Simulation summary

* La6Al2CN (Fm-3m): r²SCAN formation energy -0.59 eV per atom
* La2GeBr2 (P-3m1): r2SCAN+rVV10 calculated smallest direct gap 0.62 eV
* CuZnGaS3 (copper zinc gallium sulfide) (#21): r²SCAN formation energy -0.80 eV per atom
* Tl2CoI4 (P21): r2SCAN+U total magnetic moment per atom 0.00 μB per atom
* AlBPSb (P3m1): PET-OMAD-S (machine-learned potential) mean atomic volume 19.2 Å³ per atom
* GaAlN2 (gallium aluminum nitride) (#156), biaxial ε∥ = -1%, (11-20) plane: PBEsol on HSE06 bands + SOC direction-averaged μe at 300 K 998.3 cm2/V·s, mean mobility of electrons parallel to the strained plane at T = 300 K 930.9 cm2/V·s, electron mobility perpendicular to the strained plane at 300 K 1133 cm2/V·s, directionally averaged hole mobility at 300 K 61.29 cm2/V·s, mean mobility of holes parallel to the strained plane at 300 K 70.65 cm2/V·s, hole mobility μ⊥ at 300 K (perpendicular to the strain plane) 42.57 cm2/V·s [expt.: Al0.5Ga0.5N (alloy, P63mc): electron mobility 33.6 cm²/(V s) (film, doped, 1.4e+18 carriers per cm³, 295 K, Hall mobility, van der Pauw Hall effect); Al0.5Ga0.5N (alloy, wurtzite, P63mc): hole mobility 2.7 cm²/(V s) (film, 2.2e+17 carriers per cm³, p-type, Mg-doped, on AlN/sapphire template)]
* Mn2OF5 (#1): HSE06 total magnetic moment per atom 0.00 μB per atom
* Cs2SiF6 (Fm-3m), +1% uniaxial strain along [111]: PBEsol total (electronic + ionic) dielectric constant 5.7
* La3Ir2C2I2 (#71): r2SCAN+rVV10 formation energy -0.94 eV per atom
* Mo-Mn compound Mo7Mn (#229): r²SCAN mass density 9.82 g/cm3, cohesive energy of the solid 5.28 eV per atom, DOS at EF 0.567 per eV per atom
* TaReO6 (tantalum rhenium oxide) (#148): r²SCAN total magnetic moment per atom 0.00 μB per atom
* LiMn2CuP2 (lithium manganese copper phosphide) (#93): r²SCAN mean atomic volume 15.2 Å³ per atom